Computed values

Crystal & Symmetry & Case & experiment & Functional & Remark & Result \\
\hline
Ba1 Ge3 O9 Sr2 & No. 2 & at T = 600 K & - & DFT-r2SCAN & - & lattice thermal conductivity (a) 1.0 W/(m K); lattice thermal conductivity (b) 1.0 W/(m K); lattice thermal conductivity (c) 1.1 W/(m K) \\
ordered MgSe0.2S0.8 & No. 139 & at T = 600 K & - & DFT-r2SCAN & - & lattice thermal conductivity 3.7 W/(m K); isotopically pure lattice thermal conductivity 3.7 W/(m K); lattice thermal conductivity in 100 nm grains 2.6 W/(m K); lattice thermal diffusivity 1.6 mm²/s; isochoric heat capacity 2.22 MJ/(m³ K); heat capacity weighted anharmonic linewidth percent of frequency 5.9 \\
Co3O4 & Fd-3m & at 600 K & - & r²SCAN+U & - & lattice thermal conductivity 29 W/(m K); isotopically pure lattice thermal conductivity 29 W/(m K); lattice thermal conductivity in 100 nm grains 16 W/(m K); lattice thermal diffusivity 7.2 mm²/s; isochoric heat capacity 3.96 MJ/(m³ K); heat capacity weighted anharmonic linewidth percent of frequency 0.79 \\
AgInSiSe4 & I-4 & at 300 K & - & r²SCAN+rVV10 & - & lattice thermal conductivity (a) 1.4 W/(m K); lattice thermal conductivity (b) 1.4 W/(m K); lattice thermal conductivity (c) 1.6 W/(m K) \\
SrCaPb & Pnma & at 300 K & - & DFT-r2SCAN & - & lattice thermal conductivity (a) 1.3 W/(m K); lattice thermal conductivity (b) 1.6 W/(m K); lattice thermal conductivity (c) 1.3 W/(m K) \\
As2 B1 Fe1 O6 & No. 15 & at T = 300 K & - & r²SCAN+U+rVV10 & - & lattice thermal conductivity 3.3 W/(m K); isotopically pure lattice thermal conductivity 3.3 W/(m K); lattice thermal conductivity in 100 nm grains 2.7 W/(m K); lattice thermal diffusivity 1.4 mm²/s; isochoric heat capacity 2.26 MJ/(m³ K); heat capacity weighted anharmonic linewidth percent of frequency 2.3 \\
orthorhombic SrSnO3 & Pnma & at 600 K & - & DFT-r2SCAN & - & lattice thermal conductivity 2.7 W/(m K); isotopically pure lattice thermal conductivity 2.7 W/(m K); lattice thermal conductivity in 100 nm grains 2.3 W/(m K); lattice thermal diffusivity 0.91 mm²/s; isochoric heat capacity 2.94 MJ/(m³ K); heat capacity weighted anharmonic linewidth percent of frequency 6.1 \\
La2 Mg1 O6 Pd1 & No. 148 & at T = 300 K & - & DFT-r2SCAN & - & lattice thermal conductivity 1.7 W/(m K); isotopically pure lattice thermal conductivity 1.7 W/(m K); lattice thermal conductivity in 100 nm grains 1.6 W/(m K); lattice thermal diffusivity 0.63 mm²/s; isochoric heat capacity 2.68 MJ/(m³ K); heat capacity weighted anharmonic linewidth percent of frequency 4.8 \\
Sr6YAl(BO3)6 & R-3 & at 600 K & - & DFT-r2SCAN & - & lattice thermal conductivity 1.5 W/(m K); isotopically pure lattice thermal conductivity 1.5 W/(m K); lattice thermal conductivity in 100 nm grains 1.3 W/(m K); lattice thermal diffusivity 0.49 mm²/s; isochoric heat capacity 2.94 MJ/(m³ K); heat capacity weighted anharmonic linewidth percent of frequency 4.9 \\
In1 Pt2 Sb1 Zr2 & No. 122 & at T = 300 K & - & DFT-r2SCAN & - & lattice thermal conductivity 13 W/(m K); isotopically pure lattice thermal conductivity 13 W/(m K); lattice thermal conductivity in 100 nm grains 7.1 W/(m K); lattice thermal diffusivity 7.1 mm²/s; isochoric heat capacity 1.83 MJ/(m³ K); heat capacity weighted anharmonic linewidth percent of frequency 0.40 \\
Li1 Na1 Se1 & No. 62 & at T = 300 K & - & DFT-r2SCAN & - & lattice thermal conductivity 3.2 W/(m K); isotopically pure lattice thermal conductivity 3.3 W/(m K); lattice thermal conductivity in 100 nm grains 2.6 W/(m K); lattice thermal diffusivity 1.6 mm²/s; isochoric heat capacity 1.95 MJ/(m³ K); heat capacity weighted anharmonic linewidth percent of frequency 2.3 \\
Ge1 O2 & No. 122 & at T = 300 K & Ge1 O2 (P42/mnm): thermal conductivity = 52.9 W/(m K) (film, 1100 nm, along c, 300 K, time-domain thermoreflectance) & DFT-r2SCAN & - & lattice thermal conductivity 10 W/(m K); isotopically pure lattice thermal conductivity 11 W/(m K); lattice thermal conductivity in 100 nm grains 7.5 W/(m K); lattice thermal diffusivity 5.8 mm²/s; isochoric heat capacity 1.81 MJ/(m³ K); heat capacity weighted anharmonic linewidth percent of frequency 1.6 \\
Ca1 O6 Ta2 & No. 62 & at T = 300 K & - & DFT-r2SCAN & - & lattice thermal conductivity 6.0 W/(m K); isotopically pure lattice thermal conductivity 6.0 W/(m K); lattice thermal conductivity in 100 nm grains 4.5 W/(m K); lattice thermal diffusivity 2.4 mm²/s; isochoric heat capacity 2.54 MJ/(m³ K); heat capacity weighted anharmonic linewidth percent of frequency 2.0 \\
tetragonal Nb4N3 & - & at T = 600 K & - & DFT-r2SCAN & metallic, and in good metals electrons carry most of the heat; by r2SCAN, their part is 20 W/(m K) at 300 K; the lattice part leaves out scattering by electrons, so may be too high & lattice thermal conductivity 12 W/(m K); isotopically pure lattice thermal conductivity 12 W/(m K); lattice thermal conductivity in 100 nm grains 10 W/(m K); lattice thermal diffusivity 3.7 mm²/s; isochoric heat capacity 3.26 MJ/(m³ K); heat capacity weighted anharmonic linewidth percent of frequency 0.87 \\
CsYHgSe3 & Cmcm & at 300 K & - & r²SCAN+rVV10 & - & lattice thermal conductivity 1.1 W/(m K); isotopically pure lattice thermal conductivity 1.1 W/(m K); lattice thermal conductivity in 100 nm grains 0.86 W/(m K); lattice thermal diffusivity 0.82 mm²/s; isochoric heat capacity 1.30 MJ/(m³ K); heat capacity weighted anharmonic linewidth percent of frequency 3.1 \\
Mn1 O6 Sm2 Ti1 & No. 14 & at T = 300 K & - & r²SCAN+U & - & lattice thermal conductivity (a) 3.9 W/(m K); lattice thermal conductivity (b) 3.7 W/(m K); lattice thermal conductivity (c) 3.8 W/(m K) \\